With r²SCAN, we obtain for Sr$_{5}$Cu intermetallic (Cm) a nearest neighbours (Sr–Cu) of 3.10 Å and a nearest neighbours (Sr–Sr) of 3.95 Å.
With r2SCAN+rVV10, we obtain for K$_{2}$Zn$_{2}$MnTe$_{4}$ (potassium zinc manganese telluride) (C2/m) an electron mass (along b) of 0.18 m_e, an electron mass (at 30° from [101]) of 0.90 m_e and an electron mass (at 8° from [10−1]) of 2.4 m_e.
With r²SCAN, we obtain for Sc5Ru (Cmmm) a volume of 21.4 Å³/atom.
Calculations on Ta4Nb3Rh (P4/mmm) with r²SCAN yield a mean Bader basin volume (Ta) of 17.5 Å³, a mean Bader basin volume (Nb) of 16.8 Å³ and a mean Bader basin volume (Rh) of 19.3 Å³.
With r2SCAN+rVV10 with HSE06 band edges, we obtain for a Ta(110)/ZnSnF$_{6}$(01$\bar{1}$2) Schottky contact (remark: this method failed a lab check: a barrier's change between two metals on one substrate) an electron barrier of 0.16 eV and a hole barrier of 6.17 eV.
Calculations on Al2CO (R-3m) with r²SCAN yield a gap slope with pressure of 19.3 meV/GPa, a calculated gap slope with log volume of -3.93 eV, a calculated least direct gap slope with log volume of -3.93 eV and a hydrostatic bulk modulus of 204 GPa.
With r²SCAN, we obtain for lanthanum sulfofluoride (P4/nmm) a bulk over shear modulus of 2.10, a longitudinal sound speed of 5.41 km/s, a transverse sound speed of 2.92 km/s, a mean sound speed of 3.26 km/s, a Debye temperature of 363 K and a minimum lattice thermal conductivity of 0.88 W/(m K).
Calculations on Mg$_{3}$Ni$_{3}$MnO$_{8}$ (magnesium nickel manganese oxide) (R$\bar{3}$m) with r2SCAN+U yield an electron mass (in the ab plane) of 1.8 m_e and an electron mass (along c) of 7.5 m_e.
With r2SCAN+rVV10, we obtain for C$_{5}$H$_{6}$ClN$_{3}$ (P2$_{1}$/c) a volume of 10.1 Å³/atom. In the lab, it shows a volume of 10.92 Å³/atom (293 K, diffraction).
Calculations on Fe$_{3}$Co$_{3}$Ni intermetallic (Fmm2) with MACE-MPA-0 (machine-learned potential) (remark: without LO-TO splitting) yield a highest zone-center phonon of 270 cm-1.
Calculations on Nb$_{3}$In intermetallic (P4/mmm) (partner: Zn(0001)) with r²SCAN yield a work of adhesion to Zn(0001) by r2SCAN of 2.45 J/m² and a wetting ratio with Zn(0001) by r2SCAN of 3.15.
Calculations on $\mathrm{V_{Na}}$ in Cd$_{2}$Na$_{3}$AsO$_{6}$ (C2/m) (Wyckoff site 4g, x = 0, y = 0.34, z = 0, growth conditions minimizing the defect's E$_{form}$) with r2SCAN with HSE06 band edges (remark: further charges may be stable) yield a formation energy with Fermi level at valence band top (charge +1) of 2.04 eV, a formation energy with Fermi level at valence band top (charge 0) of 1.49 eV and a formation energy with Fermi level at valence band top (charge -1) of 2.34 eV.
Calculations on rock-salt europous oxide with r²SCAN yield a magnetisation of 2.53 T and a spin polarisation at Fermi level of 84 %. Experiment gives it a saturation magnetisation of 2.413 T (NaCl type).
With r²SCAN, we obtain for a (0001)-oriented surface of Mg$_{2}$Mo$_{2}$C (magnesium molybdenum carbide) (P$\bar{3}$m1) a surface energy of 0.74 J/m2.
With PET-OMat-S (machine-learned potential), we obtain for YPd$_{2}$Al$_{3}$ intermetallic (P6/mmm) (-1.5% equibiaxial strain in (10$\bar{1}$0)) (remark: without LO-TO splitting) a highest zone-center phonon of 446 cm-1.
Calculations on CeOsP$_{2}$ (cerium osmium phosphide) (R$\bar{3}$m) with r²SCAN yield a volume of 17.5 Å³/atom.